Simulation summary

AgB₄O₆F [C2] / r²SCAN+rVV10 / isochoric heat capacity (50 K) 41 J/(mol K) / isochoric heat capacity (100 K) 76 J/(mol K) / isochoric heat capacity (200 K) 125 J/(mol K) / isochoric heat capacity (298 K) 164 J/(mol K) / isochoric heat capacity (600 K) 238 J/(mol K) / isochoric heat capacity (1000 K) 272 J/(mol K)
Co₃Sn₃As₄ [C2/c] / PET-MAD, harmonic, at constant volume, on a structure that the potential relaxed and DFT didn't / harmonic heat capacity at 298 K by a learned potential 233 J/(mol K)
CoNiRh₄Ga₂ [P4/mmm] / r2SCAN / energy above hull 12 meV/atom / cohesive energy 5.00 eV/atom / states at Fermi level 0.38 per eV per atom / unenhanced Sommerfeld coefficient 7.12 mJ/(mol K²) / density 10.62 g/cm³
Zr₂VN₂ [C2/m] / r2SCAN / energy above hull 38 meV/atom / cohesive energy 6.65 eV/atom / states at Fermi level 0.38 per eV per atom / unenhanced Sommerfeld coefficient 4.50 mJ/(mol K²) / density 6.72 g/cm³
TiCoNi2 [Amm2] / r²SCAN, quasi-harmonic to first order, at constant pressure, with the electrons' part, if any / heat capacity at constant pressure at 300 K by r2SCAN 94.0 J/(mol K)
Ba₂CaF₈ [Cm] / r2SCAN / vibrational entropy (50 K) 33 J/(mol K) / vibrational entropy (100 K) 109 J/(mol K) / vibrational entropy (200 K) 244 J/(mol K) / vibrational entropy (298 K) 340 J/(mol K) / vibrational entropy (600 K) 524 J/(mol K) / vibrational entropy (1000 K) 661 J/(mol K)
Ca₁₅NiIr₄O₂₄ [P2] / r²SCAN+U / energy above hull 41 meV/atom / states at Fermi level 0.10 per eV per atom / unenhanced Sommerfeld coefficient 9.7 mJ/(mol K²) / density 5.45 g/cm³ / formation energy with spin-orbit coupling -2.585 eV/atom
Ba₂Pd₆SiAs [R3̄m] / r2SCAN / energy above hull 22 meV/atom / cohesive energy 4.36 eV/atom / states at Fermi level 0.42 per eV per atom / unenhanced Sommerfeld coefficient 9.9 mJ/(mol K²) / density 7.91 g/cm³
ScHfRuIr [F4̄3m] / r2SCAN / energy above hull 0.0 meV/atom / cohesive energy 6.95 eV/atom / states at Fermi level 0.20 per eV per atom / unenhanced Sommerfeld coefficient 1.88 mJ/(mol K²) / density 12.82 g/cm³ / formation energy with spin-orbit coupling -0.995 eV/atom
KSr3Cu4Cl12 [R32] / r²SCAN+U+rVV10 / energy above hull 131 meV/atom / states at Fermi level 0.65 per eV per atom / unenhanced Sommerfeld coefficient 30.8 mJ/(mol K²) / density 2.68 g/cm³
ScZrRuCo [P4mm] / PBEsol+DMFT / electronic heat capacity coefficient γ 4.480 mJ/(mol K²)
ZrW₂MoSe₃S₅ [Pm] / PBEsol+DMFT / electronic heat capacity coefficient γ 6.96 mJ/(mol K²)
Au₂AgNiIn₂ [C2], (010) plane strained biaxially by +3% / PBEsol+DMFT / electronic heat capacity coefficient γ 8.214 mJ/(mol K²)
CoPd₄Pt₅ [P4/mmm] / r2SCAN / energy above hull 10 meV/atom / cohesive energy 5.02 eV/atom / states at Fermi level 1.32 per eV per atom / unenhanced Sommerfeld coefficient 31.1 mJ/(mol K²) / density 16.45 g/cm³ / formation energy with spin-orbit coupling -0.070 eV/atom
CoCu₂ [C2/m], in the IrCu₂ lattice / PBEsol+DMFT / electronic heat capacity coefficient γ 80.79 mJ/(mol K²)
K₂PO₃F [Pnma] / r2SCAN / isochoric heat capacity (50 K) 46.9 J/(mol K) / isochoric heat capacity (100 K) 82.6 J/(mol K) / isochoric heat capacity (200 K) 114.1 J/(mol K) / isochoric heat capacity (298 K) 131.6 J/(mol K) / isochoric heat capacity (600 K) 157.5 J/(mol K) / isochoric heat capacity (1000 K) 167.3 J/(mol K)
CoNiGa₂ [P4/mmm] / PBEsol+DMFT / electronic heat capacity coefficient γ 12.492 mJ/(mol K²)
CdAl2S4 [Imma] / PBEsol, quasi-harmonic to first order, at constant pressure, with the electrons' part, if any / heat capacity at constant pressure at 300 K by PBEsol 151.9 J/(mol K)
Y₄Ag₂AuGa [R3̄m] / r2SCAN / energy above hull 21 meV/atom / cohesive energy 4.13 eV/atom / states at Fermi level 0.64 per eV per atom / unenhanced Sommerfeld coefficient 12.08 mJ/(mol K²) / density 7.44 g/cm³ / formation energy with spin-orbit coupling -0.581 eV/atom
YZrCo [P21/m] / r2SCAN / energy above hull 161 meV/atom / cohesive energy 4.90 eV/atom / states at Fermi level 0.80 per eV per atom / unenhanced Sommerfeld coefficient 5.61 mJ/(mol K²) / density 5.97 g/cm³
Zr2Ru3Si4 [C2/c] / r2SCAN / energy above hull 0.0 meV/atom / cohesive energy 6.35 eV/atom / states at Fermi level 0.31 per eV per atom / unenhanced Sommerfeld coefficient 6.57 mJ/(mol K²) / density 7.44 g/cm³ [measured: Sommerfeld coefficient 13.14 mJ/(mol K²) (with about 10% of impurities by volume, from 6 to 10 K, from the heat capacity, on a polycrystal)]
MnCr₂IrO₈ [Cmmm] / r²SCAN+U / energy above hull 5 meV/atom / states at Fermi level 0.25 per eV per atom / unenhanced Sommerfeld coefficient 7.1 mJ/(mol K²) / density 6.74 g/cm³ / formation energy with spin-orbit coupling -1.776 eV/atom
TiFeAs [P6̄2m] / PBEsol+DMFT / electronic heat capacity coefficient γ 13.659 mJ/(mol K²)
CuSn with Zn substituted for 1 of the 10 Sn atoms / r2SCAN / volume change on forming from the elements -3.55 % / heat of formation -0.0306 eV/atom / energy above competing phases 0.027 eV/atom
CoCuSb₂ [P3̄m1] / r2SCAN / energy above hull 91 meV/atom / cohesive energy 3.43 eV/atom / states at Fermi level 0.65 per eV per atom / unenhanced Sommerfeld coefficient 6.08 mJ/(mol K²) / density 8.52 g/cm³ / formation energy with spin-orbit coupling -0.001 eV/atom
YRu₃B₂ [P6/mmm] / PBEsol+DMFT / electronic heat capacity coefficient γ 9.084 mJ/(mol K²) [measured: Sommerfeld coefficient 14.88 mJ/(mol K²) (at a low temperature, from the heat capacity, on a polycrystal)]
Y₆Ru₅In [Cmmm] / r2SCAN / energy above hull 31 meV/atom / cohesive energy 5.24 eV/atom / states at Fermi level 0.38 per eV per atom / unenhanced Sommerfeld coefficient 10.8 mJ/(mol K²) / density 7.77 g/cm³
La2RhPd [P21/m] / r2SCAN / energy above hull 5 meV/atom / cohesive energy 5.18 eV/atom / states at Fermi level 0.60 per eV per atom / unenhanced Sommerfeld coefficient 5.68 mJ/(mol K²) / density 8.20 g/cm³
FeSn₂ with Al substituted for 8 of the 16 Sn atoms / r2SCAN (remark: it fails the test of stability) / volume change on forming from the elements -6.63 % / heat of formation -0.0197 eV/atom / energy above competing phases 0.091 eV/atom
Y₄PtAl [F4̄3m] / r2SCAN / energy above hull 0.0 meV/atom / cohesive energy 4.97 eV/atom / states at Fermi level 0.92 per eV per atom / unenhanced Sommerfeld coefficient 12.96 mJ/(mol K²) / density 6.08 g/cm³ / formation energy with spin-orbit coupling -0.675 eV/atom
CaRhIrSi₂ [I4̄m2] / r2SCAN / energy above hull 0.0 meV/atom / cohesive energy 5.84 eV/atom / states at Fermi level 0.26 per eV per atom / unenhanced Sommerfeld coefficient 3.05 mJ/(mol K²) / density 7.81 g/cm³ / formation energy with spin-orbit coupling -1.030 eV/atom
SrNb₄O₆ [P4/mmm] / r2SCAN / energy above hull 12 meV/atom / cohesive energy 6.69 eV/atom / states at Fermi level 0.21 per eV per atom / unenhanced Sommerfeld coefficient 5.6 mJ/(mol K²) / density 6.52 g/cm³